Computed values

Task: estimate the G₀W₀@r²SCAN result for hexagonal Sr2(CN2)F2 in P63/mmc.
Answer: one-shot GW band gap 6.43 eV

Task: estimate the r²SCAN with hybrid band edges result for amorphous Ti0.8La0.2O1.9 on a 4H-SiC substrate (remark: a learned potential made the glass; this method failed a lab check: barrier for electrons).
Answer: conduction band offset (barrier for electrons) -0.275 eV

Q: What does vdW-DF-C09 give for a Zn-on-Cu substitution in tetragonal CuIn2PSe2 in I-4m2 (1 in 5)?
A: The calculated HOMO-LUMO gap is 0.000 eV.

Q: What does r²SCAN+rVV10 give for the (11-1) surface of Cu2MgSiTe3S in Cm (ending in Cu over Te, from the bulk band edges)?
A: The surface electron affinity (EA) is 4.30 eV.

Q: What does MACE-MPA-0 (machine-learned potential) give for tetragonal BaLaCuO4 in I4mm?
A: The bulk modulus B_0 is 90 GPa.

Q: What does r²SCAN and r²SCAN+rVV10 give for In2Te3 in Cc (remark: signs depend on the cell's orientation)?
A: The linear electrooptic coefficient r33 (electronic only) is 12.2 pm/V, the linear electrooptic coefficient r13 (electronic only) is -2.90 pm/V, the linear electrooptic coefficient r11 (electronic only) is 4.08 pm/V, the linear electrooptic coefficient r51 (electronic only) is -2.74 pm/V, the linear electrooptic coefficient r53 (electronic only) is 1.09 pm/V and the linear electrooptic coefficient r23 (electronic only) is -1.15 pm/V.

Task: estimate the r²SCAN shifted to the HSE06 gap result for monoclinic NaCuScCl5 in C2/c.
Answer: threshold energy for direct absorption of 1 per micrometer 3.29 eV, calculated offset of the absorption onset above the band gap 0.13 eV, threshold energy for direct absorption of 10 per micrometer 3.46 eV, α_dir(589 nm) 0.00 per μm and η_max of an ideal 0.5 μm thick solar cell (direct transitions only) 2.5 %

Task: estimate the r²SCAN+U+rVV10 result for NiBrF2 in R-3m.
Answer: average volume per atom 17.3 Å³ per atom

Q: What does HSE06 hybrid DFT give for cubic Bi25FeO40 in P23?
A: The calculated E_g is 2.23 eV.

Task: estimate the r²SCAN shifted to the HSE06 gap result for monoclinic K3Ag(SCN)4 in P21/c.
Answer: threshold energy for direct absorption of 1 per micrometer 4.97 eV, calculated offset of the absorption onset above the band gap 0.13 eV, threshold energy for direct absorption of 10 per micrometer 5.10 eV, α_dir(589 nm) 0.00 per μm and η_max of an ideal 0.5 μm thick solar cell (direct transitions only) 0.0 %

Q: What does vdW-DF3-opt2 give for TaN in P-62m (at 6 GPa)?
A: The average volume per atom is 11.2 Å³ per atom.
In experiments on TaN (P-62m) at ambient pressure, the volume is 11.34 Å³/atom (diffraction).

Q: What does r²SCAN+rVV10 give for orthorhombic Ba3ZrTi2O9 in Amm2 (at 3 GPa)?
A: The electron effective mass m* is 0.67 m_e.